DFT results

[r2SCAN shifted to the HSE06 gap] Sn₃(PO₄)F₃ in R3, #146: refractive index extrapolated to infinite wavelength = 1.84, electronic dielectric constant = 3.38, refractive index at 589 nm = 1.89, long-wavelength refractive-index anisotropy = 0.006, optical birefringence at 589 nm = 0.012, Abbe's number = 23 [expt.: size of the birefringence 0.027 (at 546 nm, polarizing microscope with Berek compensator)]
[HSE06 hybrid DFT] a-SrTiO₃, Cᵢ center, mean over sites (remark: this method missed its lab check; a learned potential made the glass; only 3 of 6 sites gave a value): vertical level position in the gap measured from E_V, charge change +3 to +2 = 3.55 eV, vertical (Franck–Condon) +3 → +2 transition level below the CBM = 1.27 eV, vertical level position in the gap measured from E_V, charge change +1 to 0 = 4.68 eV, vertical level position in the gap measured from E_V, charge change 0 to -1 = 4.84 eV, vertical (Franck–Condon) 0 → -1 transition level below the CBM = 0.03 eV
[HSE06 hybrid DFT] Cs₂TcF₆ in P3̄m1, #164: calculated E_gap = 4.49 eV
[OFR2] Ti₄GaC₂O in P6̄m2, #187: calculated E_gap = 0.00 eV
[r2SCAN+rVV10] AgAuCl4 in C2/c: enthalpy of formation = -0.57 eV atom⁻¹
[r2SCAN meta-GGA] LaSb₃O₉ in Cmcm, #63: minimum Sb–O interatomic distance = 1.93 Å, minimum La–O interatomic distance = 2.43 Å
[r2SCAN meta-GGA] Rb₃LaAc₂O₆ in C2/m, #12: elastic tensor component C11 = 146 GPa, elastic tensor component C12 = 53.0 GPa, elastic tensor component C13 = 30.9 GPa, elastic tensor component C22 = 146 GPa, elastic tensor component C23 = 30.9 GPa, elastic tensor component C33 = 89.8 GPa
[r2SCAN meta-GGA] NbPd2 in Immm, at 300 K: ω at 50% κ_ph accumulation = 107 cm^-1, ω at 90% κ_ph accumulation = 167 cm^-1
[r2SCAN+rVV10] I4̄2m Cu₂CdSnS₄(001)/P2₁/c Ca₃WO₆(001): work of separation = 1.03 J/m2, shortest interfacial contact distance = 1.87 Å, dipole potential step across the interface = 1.50 eV
[HSE06 with spin–orbit coupling] LaTaO4 in Cmc21, electrons: peak thermoelectric power factor per relaxation time at 300 K = 14 ×10¹⁰ W/(m K² s), peak thermoelectric power factor per relaxation time at 600 K = 33 ×10¹⁰ W/(m K² s), peak thermoelectric power factor per relaxation time at 900 K = 50 ×10¹⁰ W/(m K² s)
[r2SCAN+rVV10] ML MoSi₂N₄ contacted by Ca₂N: W_ad (unrelaxed) = 0.842 J/m2, interlayer distance = 2.53 Å, work function Φ of the contact = 3.66 eV, VL shift on addition of the two-dimensional layer = -0.422 eV
[r2SCAN+rVV10 with HSE06 band edges] I4̄2m Cu₂HgGeS₄(001) covered by I4/mmm Pt₂Si(112) (remark: this method failed a lab check: a barrier's change between two metals on one substrate): E_c − E_F at the interface = 0.192 eV, E_F − E_v at the interface = 0.891 eV